DFT results

According to r²SCAN+U, Hg2PdNpO6 (C2/m, monoclinic) has an electrons per atom (filled shells, Np 5f) of 3.6, a band centre from the valence band top (filled shells, Np 5f) of -2.08 eV, an electrons per atom (filled shells, O 2p) of 4.7 and a band centre from the valence band top (filled shells, O 2p) of -3.17 eV.

At the PBE0 level, the (F_{O} + F_{i}) complex in c-In2O3 (remark: F_i can rearrange into a lower defect) shows a binding energy (positive if they attract) (F_O(+1) + F_i(0) → F_O–F_i(+1)) of 0.18 eV and a binding energy (positive if they attract) (F_O(+1) + F_i(-1) → F_O–F_i(0)) of 0.87 eV.

According to HSE06, Ag3AmF8 (C2/m) has a calculated least direct gap of 0.88 eV.

According to r²SCAN+rVV10, CeSn2I8 (C2/m, monoclinic) has a field gradient Vzz (Sn) of -20.5 ×10²¹ V/m² and a field gradient's asymmetry (Sn) of 0.49.

Experimentally, CaMoO3 (Pnma) has a volume of 11.84 Å³/atom (diffraction). At the r²SCAN+U+rVV10 level, CaMoO3 (Pnma, orthorhombic) shows a volume of 11.9 Å³/atom.

At the r2SCAN level, Sm2Sn2O7 (Fd-3m) shows an elastic constant (C11) of 318 GPa, an elastic constant (C12) of 119 GPa and an elastic constant (C44) of 98.1 GPa.

According to r2SCAN, Sc2SiO5 (I41/amd) (at 600 K) has a lattice thermal conductivity (a) of 6.1 W/(m K), a lattice thermal conductivity (b) of 6.1 W/(m K) and a lattice thermal conductivity (c) of 2.9 W/(m K).

According to PBEsol+DMFT, CoAl (P4/mmm, tetragonal) has a largest lasting moment of a d shell in the paramagnet of 0.135 μB, a largest instantaneous moment of a d shell of 1.317 μB and a mass enhancement of the quasiparticles of 1.386.

According to r²SCAN+rVV10 and r²SCAN, AgC2N3 (P3121, trigonal) has a strongest Raman line of 2335 cm-1, a strongest Raman line percent of area of 28, a strongest Raman line efficiency of 920 ×10⁻⁹ per cm per sr, a total Raman efficiency of 3300 ×10⁻⁹ per cm per sr and a mean electronic permittivity of 3.84.

According to r2SCAN, La3Ag9Ga2 (Immm, orthorhombic) has a plasma frequency of 3.11 eV, a rms Fermi velocity of 4.03 ×10⁵ m/s, a resistivity times mean free path of 22.3 ×10⁻¹⁶ Ω m², a lowest plasma frequency of 2.39 eV, a highest plasma frequency of 3.76 eV and a resistivity times mean free path along best axis of 16.8 ×10⁻¹⁶ Ω m².

At the r²SCAN shifted to the HSE06 gap level, Rb2CrF8 (C2/m, monoclinic) shows a refractive index at long wavelengths of 1.55, an electronic permittivity of 2.40, a refractive index at 589 nm of 1.60, a birefringence at long wavelengths of 0.123, a birefringence at 589 nm of 0.145 and an onset of direct absorption at 1 per μm of 2.39 eV.

At the r²SCAN+U level, MnHf(AsO4)2 (I-4m2, tetragonal) (at 300 K) shows a frequency below which heat is carried in 100 nm grains (50%) of 88 cm-1 and a frequency below which heat is carried in 100 nm grains (90%) of 209 cm-1.